Computed values

Task: estimate the r2SCAN+rVV10 result for CsPbBiBr6 (P-1).
Answer: total magnetic moment per atom 0.00 μB per atom

Task: estimate the r²SCAN result for alpha-YSF (P4/nmm).
Answer: total magnetic moment per atom 0.00 μB per atom

Q: What does PBEsol give for Cd2STe (P-4m2) (+1.5% equibiaxial strain in (001))?
A: The volume is 29.5 Å3/atom.

Task: estimate the r²SCAN result for CaNH (calcium imide) (Pnma).
Answer: volume 11.3 Å3/atom

Q: What does r²SCAN give for B4P2O11 (Cm)?
A: The total magnetic moment per atom is 0.00 μB per atom.

Q: What does HSE06 give for RbLuSe2 (R-3m)?
A: The calculated band gap E_g is 2.77 eV.

Task: estimate the LAK result for YPt2Sn (Fm-3m).
Answer: softest optical mode frequency at q = 0 (negative if unstable) 26.51 cm^-1

Task: estimate the PBEsol result for ZnO (F-43m).
Answer: average lattice thermal conductivity at room temperature 53.28 W/mK and average κ_L at room temperature (isotopically pure) 59.76 W/mK
In experiments on ZnO (wurtzite, P63mc), the thermal conductivity is 60 W/(m K) (300 K).

Q: What does r2SCAN, Reuss's bound at 300 K give for half-Heusler TaRuSb?
A: The r2SCAN Reuss-averaged bulk modulus at room temperature is 187 GPa.

Task: estimate the PBEsol result for Al (aluminum).
Answer: electrical resistivity at 300 K 2.3 uOhm cm
In the lab, it shows a resistivity of 2.7 μΩ cm (fcc, 298 K).

Q: What does r2SCAN+rVV10 give for SrMg2As2 (P-3m1)?
A: The total magnetic moment per atom is 0.00 μB per atom.

Q: What does HSE06 give for Sr2InI4Br (I4/mcm)?
A: The calculated E_g^dir is 3.64 eV.

Q: What does r2SCAN+rVV10 give for Cs2KSc3Hf2S10 (Cm)?
A: The static k value is 14.4.

Q: What does PBEsol give for Hf2Ti2VN5 (C2/m) (+2% biaxial strain parallel to (001), zero out-of-plane strain)?
A: The calculated band gap E_g is 0.00 eV.

Q: What does revPBE give for rock-salt barium sulphide?
A: The calculated smallest direct gap is 2.491 eV.
In experiments on BaS (Fm-3m), the smallest direct gap is 3.94 eV (NaCl type, single crystal, 2 K, direct gap at X point).

Q: What does r²SCAN give for MgRh6As4 (R-3m)?
A: The total magnetic moment per atom is 0.00 μB per atom.

Q: What does r2SCAN, of the electrons alone, at long wavelengths give for KBO2 (potassium metaborate) (Fd-3m)?
A: The real part of the refractive index is 1.705 and the refractive index anisotropy (Δn) is 0.000.
Experiment gives KBO2 (R-3c) a refractive index of 1.45 (at 589 nm, least principal value).

Task: estimate the rev-vdW-DF2 result for rock-salt barium selenide (at 2 GPa).
Answer: volume 34.3 Å3/atom
Measurements on BaSe (Fm-3m) at ambient pressure find a volume of 35.94 Å³/atom (diffraction).

Task: estimate the r²SCAN result for rock-salt ZrC (Fm-3m).
Answer: electrical resistivity at 300 K 18.1 uOhm cm
Measurements on ZrC (Fm-3m) find a resistivity of 42 μΩ cm (cubic (A1)).

Q: What does HSEsol give for Hg2SnSe4 (I-4)?
A: The volume is 27.7 Å3/atom.
In the lab, it shows a volume of 27.55 Å³/atom (diffraction).

Task: estimate the PBE result for Ta5ReRu2Os2 (R-3m) (spin-unpolarized).
Answer: D_calc 17.16 g/cm^3, atomisation energy per atom 8.19 eV per atom and total DOS at the Fermi energy 0.74 per eV per atom

Task: estimate the PBEsol result for La3Cd5In (P-62m).
Answer: total magnetic moment per atom 0.00 μB per atom

Task: estimate the vdW-DF3-opt2 result for LiWN2 (P6_3/mmc).
Answer: D_calc 9.49 g/cm^3, formation energy with respect to competing phases 101 meV/atom and total DOS at the Fermi energy 0.68 per eV per atom

Q: What does revPBE give for MnZn (Pm-3m) (on the lattice of AgZn)?
A: The total magnetic moment per atom is 1.89 μB per atom.